[r2SCAN] hexagonal Mn3Ge in P63/mmc: bare plasma frequency ω_pl = 3.01 eV, square root of the mean-square Fermi velocity = 2.84 ×10⁵ m/s, resistivity–mean free path product (ρλ) = 16.6 ×10⁻¹⁶ Ω m², plasma frequency along the direction where it is lowest = 2.95 eV, ħω_p (max) = 3.11 eV, figure of merit ρλ along the optimal transport axis = 15.5 ×10⁻¹⁶ Ω m²
[HSE06] manganese aluminum boride MAB phase in Cmmm, +1% [001] uniaxial strain: electronic density of states near the Fermi level (within about 0.2 eV) = 0.103 states/eV per atom, spin polarization near E_F = 99.16 %, highest spin moment of any atom = 0.628 μB, E_strain = 1.537 meV/atom, σ (uniaxial, tension positive) = 5.510 GPa [measured: unstrained Mn2AlB2 (Cmmm): ordered moment = 0.71 μB (for Mn, at 1.6 K, by neutron diffraction)]